Compound & Space group & System & Method & Result & observed \\
\hline
CaLa intermetallic & P4/mmm, tetragonal & - & LDA & mean linear thermal expansion coefficient at 300 K 3.256 10⁻⁶/K; mean Grüneisen parameter at 300 K 0.211; heat capacity at constant pressure at 300 K 51.22 J/(mol K); entropy at 298.15 K 103.56 J/(mol K) & - \\
VW intermetallic & Pm-3m, cubic & - & LDA & mean linear thermal expansion coefficient at 300 K 5.552 10⁻⁶/K; mean Grüneisen parameter at 300 K 1.665; heat capacity at constant pressure at 300 K 46.88 J/(mol K); entropy at 298.15 K 56.52 J/(mol K) & - \\
wurtzite ZnTe & - & at 4.5 GPa & PET-OMAD-S (machine-learned potential) & entropy at 298.15 K 79.28 J/(mol K) & ZnTe (zincblende, F-43m) at ambient pressure: standard entropy 79 J/(mol K) (298 K) \\
B2 RuAl & Pm-3m & - & PET-OMAD-S (machine-learned potential) & mean linear thermal expansion coefficient at 300 K 8.288 10⁻⁶/K; mean Grüneisen parameter at 300 K 1.817; heat capacity at constant pressure at 300 K 44.98 J/(mol K); entropy at 298.15 K 50.68 J/(mol K) & - \\
YB2C2 & P4/mbm, tetragonal & - & PBEsol, harmonic, at constant volume & harmonic heat capacity at 298 K by PBEsol 70.5 J/(mol K) & - \\
Ra3Ba intermetallic & P6_3/mmc, hexagonal & - & PBEsol, harmonic & ratio of the lowest phonon gap's upper edge to its lower (1 if there is no gap) by PBEsol 1; zero-point energy by PBEsol 8.1 meV per atom; vibrational entropy at 298 K by PBEsol 260.8 J/(mol K) & - \\
hexagonal InN & - & at 6 GPa & PBEsol & entropy at 298.15 K 44.96 J/(mol K) & InN (P63mc) at ambient pressure: standard entropy 10.4 cal/(mol K) (298.15 K) \\
zinc-blende GaN & F-43m & - & r²SCAN, harmonic & ratio of the lowest phonon gap's upper edge to its lower (1 if there is no gap) by r2SCAN 1.57; top of the phonon spectrum by r2SCAN 735 cm⁻¹; lowest optical phonon at Γ (negative if imaginary) by r2SCAN 546 cm⁻¹; harmonic heat capacity at 298 K by r2SCAN 34.8 J/(mol K) & GaN (P63mc): heat capacity 35.16 J/(mol K) (300 K, handbook value) \\
Heusler ZrAu2In & - & - & PBEsol & lowest optical phonon at the zone centre (negative if imaginary) 85.69 cm⁻¹; mean linear thermal expansion coefficient at 300 K 12.52 10⁻⁶/K; mean Grüneisen parameter at 300 K 2.496; heat capacity at constant pressure at 300 K 101.24 J/(mol K); entropy at 298.15 K 190.28 J/(mol K) & - \\
zircon-type LuPO4 & I41/amd & - & PET-OMAD-S (machine-learned potential) & entropy at 298.15 K 110.94 J/(mol K) & standard entropy 99.72 J/(mol K) (298.15 K, adiabatic calorimetry) \\
fcc Pt & - & - & PBEsol & mean linear thermal expansion coefficient at 300 K 8.262 10⁻⁶/K; mean Grüneisen parameter at 300 K 2.572; heat capacity at constant pressure at 300 K 25.78 J/(mol K); entropy at 298.15 K 40.87 J/(mol K) & linear thermal expansion coefficient 9 10⁻⁶/K (face-centered cubic), Grüneisen parameter 2.63, heat capacity 25.9 J/(mol K) (fcc, 293 K), standard entropy 41.6 J/(mol K) (298.15 K, evaluated compilation) \\
Ti5V2Re & I4/mmm & double counting: fixed, kelvin: 600 & PBEsol+DMFT at 600 K with a fixed double counting & magnetic ions' share of the states at the poorer edge of the gap by DMFT, taken as 0 if there is no gap or a wide band sets it 0.0 %; electronic heat capacity coefficient by DMFT 65.6 mJ/(mol K²) & - \\